First-principles data

* ScFe₄Ga₈ (space group I4/mmm, No. 139): DFT (r2SCAN) bulk elastic modulus 106 GPa
* Sr₂NiRhGa₄ (space group Amm2, No. 38): DFT (r2SCAN) bulk elastic modulus 63 GPa
* GdB₂C₂ (space group P4/mbm, No. 127): DFT (r2SCAN) bulk elastic modulus 180 GPa
* Sb₂As₂Te₃ (space group R3̄m, No. 166): r2SCAN+D4 bulk elastic modulus 42 GPa
* Al₂TeSe₄ (space group I4/m, No. 87): r2SCAN+rVV10 bulk elastic modulus 27 GPa
* RhCuAl₆ (space group Fm3̄m, No. 225): DFT (PBEsol) bulk elastic modulus 122 GPa
* Ag₂HgGeS₂TeSe (space group P1, No. 1): MACE-MPA-0 (machine-learned potential) bulk elastic modulus 38 GPa
* Sr₅Ge₂Te₂ (space group Cmce, No. 64): r2SCAN+rVV10 bulk elastic modulus 38 GPa
* Na₅Au₁₀Ga₁₆ (space group P6₃/m, No. 176): DFT (r2SCAN) bulk elastic modulus 71 GPa
* Sr3SiO5 (space group I4/mcm): DFT (r2SCAN) bulk elastic modulus 95 GPa
* LaPd₄Zn₂ (space group I4/mmm, No. 139): DFT (PBEsol) bulk elastic modulus 132 GPa
* kosmochlor (NaCrSi₂O₆): r2SCAN+U bulk elastic modulus 133 GPa; vs observed: bulk modulus = 127.5 GPa (single crystal, single-crystal X-ray P-V data to 9.28 GPa)